Values from experiment

[measured] Na2B4O7 (P-1, 78 atoms per cell, 298 K, diffraction): unit cell volume = 791 Å³
[measured] Mg3Al2Si3O12 (Ia-3d, Z = 8, diffraction): unit cell volume = 1503 Å³
[measured] MnBi (LTP (low-temperature phase), hexagonal, P63/mmc, Z = 2, polycrystal, 298 K, annealed melt-spun ribbon, XRD Rietveld refinement): unit cell volume = 97.38 Å³
[measured] TePd (P63/mmc, Z = 2, diffraction): unit cell volume = 84.68 Å³